| compound | space group | system | functional | remark | highest optical phonon frequency at Γ [cm^-1] | experiment |
|---|---|---|---|---|---|---|
| HfCuGa | P-62m | - | MACE-MPA-0 (machine-learned potential) | without LO-TO splitting | 211 | - |
| high quartz (SiO2) | - | - | r2SCAN | has imaginary modes; without LO-TO splitting | 1206 | SiO2 (rutile (stishovite), P42/mnm): highest zone-centre phonon 967 cm⁻¹ (Raman scattering) |
| FePt2Ni | P4/mmm | +1% biaxial strain in the (001) plane, other dimensions held | HSE06 | without LO-TO splitting | 235 | - |
| O1-NiO2 | - | +4.5% shear strain between [11-20] and [0001] | HSE06+D3 | without LO-TO splitting | 710 | - |
| hexagonal Ca2Zn2GeSn | P-6m2, no. 187 | - | SG4 | without LO-TO splitting | 228 | - |
| tetragonal CClN | I4mm, no. 107 | - | LDA | without LO-TO splitting | 2233 | CClN (Pmmn): highest zone-centre phonon 2210 cm⁻¹ (polycrystal, 78 K, Raman) |
| In2S2Te | Immm | - | WC | without LO-TO splitting | 285 | - |
| hexagonal AlIn3B8 | P6/mmm, no. 191 | - | PBEsol | without LO-TO splitting | 789 | - |
| orthorhombic Al3AgNi2 | Cmmm, no. 65 | - | PBEsol | without LO-TO splitting | 348 | - |
| Sn2SSe | - | 2D sheet | r2SCAN | doubtful: it relaxed to a cell whose proportions differ from the given one's by over 8%; without LO-TO splitting | 285 | - |
| Nb2VRh | P4/mmm | +4.5% biaxial strain in the (001) plane | r2SCAN | without LO-TO splitting | 265 | - |
| CsCl-type AlPd | - | +2.4% biaxial strain in the (001) plane, other dimensions held | EAM (force field) | without LO-TO splitting | 208 | - |